DFT results

When Er<sub>2</sub>BaSe<sub>4</sub> (Pnma, No. 62) is calculated with r²SCAN+rVV10 and r²SCAN, the Fröhlich α (electrons) is 1.49, the electron-polaron binding energy E<sub>b</sub> is 37 meV, the polaron effective mass m*<sub>p</sub> (electron) is 0.60 mₑ, the Fröhlich electron-phonon coupling parameter for holes is 2.00, the binding energy of the hole polaron is 51 meV and the hole effective mass including the polaron correction is 1.2 mₑ.
When Bi<sub>2</sub>S<sub>3</sub> (P31c, No. 159) (+0.8% biaxial strain parallel to (0001)) is calculated with GGA-PBEsol, the electron band mass is 0.22 mₑ. In experiments on Bi2S3 (Pnma), the electron mass is 0.76 m_e (polycrystal, 3.4e+19 carriers per cm³, 295 K).
When Y<sub>3</sub>NTe<sub>3</sub> (P2<sub>1</sub>/c, No. 14) is calculated with r²SCAN + SOC, the 900 K thermoelectric power (TEP) without doping is 345 μV/K.
When the (010) surface of HgGa4Sb4Te (Cm) is calculated with r²SCAN+rVV10, the surface energy per unit area is 0.59 J m⁻².
We ran r²SCAN on MgCo6P4 (P-6m2) and found that its Weiss constant θ is 85 K.
When AgSb<sub>4</sub>Se<sub>7</sub> (P-3m1, No. 164) is calculated with r²SCAN+rVV10, the Drude plasma energy ħΩ_p is 1.80 eV, the root-mean-square Fermi velocity is 3.31 ×10⁵ m/s, the figure of merit ρ<sub>0λ</sub> is 54.4 ×10⁻¹⁶ Ω m², the ħω_p,min is 0.76 eV, the maximum plasma energy ħω_p is 2.14 eV and the ρλ product along the best axis is 39.3 ×10⁻¹⁶ Ω m².
When Ga<sub>2</sub>Zn<sub>5</sub>S<sub>8</sub> (I-4m2, No. 119) is calculated with r²SCAN, the lowest zone-centre optic mode frequency (negative when imaginary) is 65.44 1/cm, the average lattice thermal conductivity at 300 K is 13.25 W/m-K, the lattice thermal conductivity perpendicular to the c axis at 300 K is 12.81 W/m-K, the lattice thermal conductivity κ<sub>L</sub> along c at 300 K is 14.12 W/m-K and the orientation-averaged phonon thermal conductivity at 300 K for isotopically pure material is 13.67 W/m-K.
When PuPa<sub>3</sub>O<sub>8</sub> (Pm-3m, No. 221) is calculated with r²SCAN+U, the Fermi-level density of states is 0.38 per eV per atom.
When electrons in PdSnSe3 (C2/m) is calculated with HSE06 + SOC, the (S²σ/τ)_max at T = 600 K subject to abs(S) ≥ 100 μV/K is 17 ×10¹⁰ W/(m K² s).
We ran r²SCAN+rVV10 shifted to the HSE06 gap on C<sub>15</sub>H<sub>13</sub>ClN<sub>2</sub>O<sub>2</sub> (P-1, No. 2) and found that its n(0) is 1.85, its electronic part of the relative permittivity (ε<sub>el</sub>) is 3.42, its index of refraction at 589 nm is 1.93, its birefringence in the long-wavelength limit is 0.370, its optical anisotropy Δn (589 nm) is 0.488 and its Abbe no. is 11.
When WBa<sub>2</sub>O<sub>5</sub> (Pnma, No. 62) is calculated with r²SCAN, the electric field gradient V<sub>zz</sub> at W is -22.0 ×10²¹ V/m² and the asymmetry parameter η of the W EFG tensor is 0.44.
We ran r²SCAN+rVV10 on P6/mmm AlB2(0001) on P6/mmm ScB2(10-11) and found that its work of separation is 3.27 J m⁻², its minimum distance across the interface d<sub>min</sub> is 1.81 Å and its CPD is 2.22 eV.
We ran r²SCAN+rVV10 on NpPbBr<sub>6</sub> (R-3, No. 148) and found that its N<sub>v</sub> at 300 K is 1.7e+20 per cm³, its ΔE to next VB (same spin) is 0.06 eV and its E<sub>VBM</sub> − E<sub>VBM</sub>(opposite spin) is 0.32 eV.
We ran r²SCANh on TlCu12In6Al5S24 (C2) and found that its computed energy band gap is 1.50 eV.
When PdBaSb<sub>2</sub> (Cmcm, No. 63) is calculated with r²SCAN+rVV10, the imaginary part of the interband dielectric function at 0.5 eV is 55, the imaginary part of the interband dielectric function at 0.75 eV is 32, the imaginary part of the interband dielectric function at 1 eV is 20, the imaginary part of the interband dielectric function at 1.25 eV is 16, the imaginary part of the interband dielectric function at 1.5 eV is 14 and the imaginary part of the interband dielectric function at 2 eV is 12.
When Sc6PdAu5 (Cmmm) is calculated with r²SCAN, the Drude plasma energy ħΩ_p is 4.71 eV, the root-mean-square Fermi velocity is 5.34 ×10⁵ m/s, the figure of merit ρ<sub>0λ</sub> is 12.6 ×10⁻¹⁶ Ω m², the ħω_p,min is 4.17 eV, the maximum plasma energy ħω_p is 5.48 eV and the ρλ product along the best axis is 9.90 ×10⁻¹⁶ Ω m².